Computed values

1. MgGa (C2/m): GGA-PBEsol DOS within ~0.2 eV of EF 0.374 states/eV per atom, mean carrier speed at the Fermi energy 10.81 10⁵ m/s
2. BiMgRuO6 (P-31c): r²SCAN electric field gradient Vzz at Bi 17.6 ×10²¹ V/m², bismuth electric field gradient (EFG) asymmetry parameter 0.10, Bi quadrupolar coupling constant CQ (absolute value) 180 MHz, maximum bismuth nuclear quadrupole resonance (NQR) frequency 30.0 MHz, electric field gradient Vzz at Mg 0.39 ×10²¹ V/m², magnesium electric field gradient (EFG) asymmetry parameter 0.42
3. Hf4Ru5Al (P4/mmm): r²SCAN elastic stiffness C11 403 GPa, elastic stiffness C12 110 GPa, elastic stiffness C13 115 GPa, elastic stiffness C33 415 GPa, elastic stiffness C44 84.2 GPa, elastic stiffness C66 95.6 GPa
4. NiTe4O12 (P1): HSE theoretical Eg (with SOC) 1.27 eV
5. SmCuGa3 (I4mm): r²SCAN nearest-neighbour Cu–Ga distance 2.35 angstrom, nearest-neighbour Sm–Ga distance 3.09 angstrom
6. (310)-oriented Zr2Pt surface (I4/mcm): r²SCAN surface energy σ 1.91 J m-2
7. Cu2ZnSnS4 (I-42m): HSE theoretical band gap 1.16 eV
8. AuCrI4 (C2/c): r2SCAN+U+rVV10 average QTAIM atomic volume of Au 32.9 Å³, average QTAIM atomic volume of Cr 11.8 Å³, average QTAIM atomic volume of I 43.2 Å³
9. quartz-type aluminum arsenate: r²SCAN mean atomic volume 13.7 A^3/atom [lab value: volume = 13.63 Å³/atom (293 K, diffraction)]
10. Y3Lu3WO12 (R3): r²SCAN mass density 7.770 g/cm3, average nearest-neighbour interatomic distance 2.078 angstrom, a-axis lattice constant 9.680 angstrom, cell parameter along the c axis 9.222 angstrom, average distance from Y to its 7 nearest neighbors 2.340 angstrom, average distance from Lu to its 7 nearest neighbors 2.311 angstrom
11. (11-20)-oriented ZnSn2Bi surface (R3m), 8.7 Å thick film: HSE vacuum work function 4.12 eV
12. Ca3Pt6Al2 (Im-3m): r²SCAN spontaneous magnetization 0.017 T, spin polarization P at the Fermi energy 1 %